DFT results

With r2SCAN+U, we obtain for Sr2FeTaO6 (P21/c, No. 14) a mean atomic volume of 12.5 Å3/atom. Experimentally, it has a volume of 12.57 Å³/atom (diffraction).

Calculations on KCaNb2O6F (Imma, No. 74) with DFT (r2SCAN) yield a mean atomic volume of 13.4 Å3/atom.

Calculations on ScSCl (Pmmn) with rev-vdW-DF2 yield a mean atomic volume of 22.8 Å3/atom.

Calculations on TiCuZn6 (P4/mmm) with DFT (r2SCAN) yield a mean atomic volume of 13.9 Å3/atom.

Calculations on Na3GaI4 (I4/mmm, No. 139) with DFT (PBEsol) yield a mean atomic volume of 33.0 Å3/atom.

Calculations on MgScPt (Cmcm) (-3% biaxial strain in the (001) plane) with r2SCAN+SOC yield a mean atomic volume of 18.1 Å3/atom.

Calculations on HfTiSn2Se8 (P-1, No. 2) with r2SCAN+D3(BJ) yield a mean atomic volume of 25.5 Å3/atom.

Calculations on Ca4ZrTa3N8 (R-3m, No. 166) with DFT (r2SCAN) yield a mean atomic volume of 12.3 Å3/atom.

With r2SCAN+rVV10, we obtain for Rb2LaPaTe4 (P2/m) a mean atomic volume of 39.1 Å3/atom.

With DFT (PBEsol), we obtain for Sc3CoIn2 (P4/mmm, No. 123) a mean atomic volume of 19.3 Å3/atom.

Calculations on DyCuPb (F-43m, No. 216) with PET-OMat-S (machine-learned potential) yield a mean atomic volume of 23.5 Å3/atom.

With r2SCAN+rVV10, we obtain for NbRhTe4 (Pmn21) a mean atomic volume of 26.4 Å3/atom.

Calculations on CaMg2Sb2 (P-3m1, No. 164) with DFT (r2SCAN) yield a mean atomic volume of 28.5 Å3/atom. Measurements on it find a volume of 28.51 Å³/atom (diffraction).

Calculations on byströmite (magnesium antimonate) with hybrid DFT (HSE06) yield a mean atomic volume of 11.2 Å3/atom. In the lab, it shows a volume of 10.97 Å³/atom (diffraction).

Calculations on Ba3SnTi2O9 (P-3m1, No. 164) with rigid-ion Morse (force field) yield a mean atomic volume of 13.2 Å3/atom.

With DFT (r2SCAN), we obtain for SrGeF6 (strontium hexafluorogermanate) (R-3m, No. 166) a mean atomic volume of 12.4 Å3/atom.